Calculated properties

Compound, Space group, Method, Raman shift Δν̃ of the most intense peak [cm^-1], Percentage contribution of the strongest mode to the total integrated Raman intensity, Scattering efficiency of the strongest Raman line [×10⁻⁹ per cm per sr], Summed Raman efficiency ΣS_i (all peaks) [×10⁻⁹ per cm per sr], Average electronic dielectric constant, measured
orthorhombic GeS, Pnma, r2SCAN+rVV10 and r2SCAN, 242, 47, 17000, 36000, 10.62, electronic permittivity = 14.8 (along c)
YAgP2Se6, P-31c, r2SCAN+rVV10 and r2SCAN, 218, 38, 4700, 12000, 6.84, -
hexagonal CaAl2O4, -, r2SCAN, 519, 35, 27, 76, 2.77, -
chalcopyrite MgSnAs2, I-42d, r2SCAN+rVV10 and r2SCAN, 181, 30, 3300, 11000, 9.63, -